Within GGA-PBEsol, Nb4Al2CN (P-3m1) is found to have a lowest ω_opt(Γ) (< 0 if imaginary) of 84.21 cm⁻¹.

hexagonal Na3P (P63/mmc) was studied in r²SCAN, of the electrons alone, at long wavelengths, where its index of refraction (n) equals 2.534 and its optical anisotropy Δn equals 0.033.

Within PBEsol, quasi-harmonic to first order, La3Te4 (I-43d) is found to have an αL (directional mean, 300 K, PBEsol) of 15.2 10⁻⁶/K, a linear thermal expansivity α averaged from 300 K to 1000 K using the PBEsol functional of 15.7 10⁻⁶/K, a thermodynamic Gruneisen parameter γth from PBEsol at T = 300 K of 1.96 and a (∂P/∂T)_V at 300 K from PBEsol of 2.63 MPa/K. Experimentally, it has a Grüneisen parameter of 1.76 (295 K, experimental thermodynamic value from Delaire et al. 2009).

Within r²SCAN, HfCrNaTe4 (Cm, #8) is found to have a mean atomic volume of 31.4 Å3/atom.

Within GGA-PBEsol, SnKSb (P63mc, #186) (remark: without LO-TO splitting) is found to have a maximum zone-center phonon frequency (no LO-TO splitting) of 176 cm⁻¹.

Within GGA-PBEsol, Y2MgSn (Fm-3m) (wavelength: 633, thickness: 10) is found to have a plasma energy (minimum over polarisation directions) of 3.67 eV, a reflectance R at λ = 633 nm of 51 %, a plasmonic figure of merit −ε′/ε″ at 633 nm of 0.00, a CIELAB L* of 78, a red–green coordinate a* of 0.00 and a b* value of -2.

V3Mn3Ni2O12 (P1, #1) was studied in HSE, where its Eg (HSE06) equals 0.73 eV.

Ta2VN3 (P-6m2) was studied in DFT-LDA, where its DOS within ~0.2 eV of EF equals 0.091 states/eV per atom.

ZB gallium arsenide (-3% biaxial strain parallel to (001)) was studied in GFN1-xTB (tight binding), where its strain energy equals 12.02 meV per atom and its average of the two in-plane principal stresses (tension taken as positive) equals -2.803 GPa.

Within GGA-PBEsol, marcasite-type ruthenium diarsenide (Pnnm, #58) (pressurized to 4 GPa) (remark: without LO-TO splitting) is found to have a maximum zone-center phonon frequency (no LO-TO splitting) of 315 cm⁻¹.

Within r²SCAN, Sc3InB (Pm-3m) (on the lattice of Sc3InN) is found to have a lowest ω_opt(Γ) (< 0 if imaginary) of 143.2 cm⁻¹, an electron-phonon coupling strength λ of 0.649 and an electron mean free path at 300 K of 2.394 nm.

body-centered cubic lithium was studied in AM05, where its DOS within ~0.2 eV of EF equals 0.484 states/eV per atom, its average Fermi velocity equals 8.330 10⁵ m/s, its arithmetic mean of the Voigt and Reuss shear moduli equals 4.18 GPa, its Young's modulus (Voigt–Reuss–Hill average) equals 11.36 GPa, its single-crystal elastic constant C11 equals 14.29 GPa and its single-crystal elastic constant C12 equals 12.90 GPa. Experiment gives it a shear modulus of 4.2 GPa (β (bcc, A2)), a Young's modulus of 7.82 GPa (acoustic pulse-echo), a C11 of 13.42 GPa (bcc, single crystal, 298 K) and a C12 of 11.4 GPa (300 K).

Within DFT-LDA, yttrium phosphide (YP) (Fm-3m, #225) is found to have a mean atomic volume of 21.4 Å3/atom. Experiment gives YP (Fm-3m) a volume of 22.57 Å³/atom (diffraction).

face-centered cubic palladium (pressurized to 15 GPa) was studied in GGA-PBE, where its mean atomic volume equals 14.3 Å3/atom. When Pd (Fm-3m) at ambient pressure is measured, the volume is 14.71 Å³/atom (diffraction).

Within rev-vdW-DF2, calcium carbide-I (I4/mmm, #139) is found to have a mean atomic volume of 15.6 Å3/atom. Experimentally, CaC2 (P-1) has a volume of 16.32 Å³/atom (diffraction).

Within GGA-PBEsol, L12 Pt3In (Pm-3m) (-1% biaxial strain in the (001) plane) is found to have a DOS within ~0.2 eV of EF of 0.730 states/eV per atom, an average Fermi velocity of 3.979 10⁵ m/s, a direction-averaged Drude plasma frequency of 4.974 eV, an in-plane Drude plasma frequency of 5.052 eV, a Drude plasma energy ħω_p along the c axis of 4.816 eV and a product of resistivity and electron mean free path, averaged over directions of 9.375 10⁻¹⁶ Ω m².